Calculations on Rb2ZnGeS4 (No. 70) with HSE06 yield a calculated min. direct gap of 4.03 eV and a calculated SOC-corrected band gap of 4.03 eV.
Calculations on C16H16N6O8 (No. 5) with HSE06 yield a calculated min. direct gap of 4.23 eV and a calculated SOC-corrected band gap of 4.23 eV.
Calculations on Na2PuO3 (No. 15) with r²SCAN yield a calculated min. direct gap of 0.92 eV and a calculated SOC-corrected band gap of 0.71 eV.
As measured, In0.4Ga0.6N (alloy, P63mc) has a band gap of 2.05 eV (film, optical transmission). Calculations on ordered In0.4Ga0.6N (No. 156) with r²SCAN yield a calculated min. direct gap of 0.20 eV.
Calculations on AgScS2 (No. 160) with r²SCAN yield a calculated min. direct gap of 2.30 eV.
Calculations on BiCdInCl6 (No. 163) with HSE06 yield a calculated min. direct gap of 3.67 eV, a calculated SOC-corrected band gap of 2.49 eV and a calculated direct gap E_g,dir with spin-orbit coupling included of 2.56 eV.
With HSE06, we obtain for AgPb4O4Cl (No. 85) a calculated min. direct gap of 3.42 eV, a calculated SOC-corrected band gap of 2.91 eV and a calculated direct gap E_g,dir with spin-orbit coupling included of 3.31 eV.
As measured, Bi4Ge3O12 (I-43d) has a band gap of 4.1 eV (eulytite, 298 K, approximate). Calculations on BGO (BGO) (single point on the r2SCAN geometry) with r2SCANh yield a calculated min. direct gap of 4.94 eV.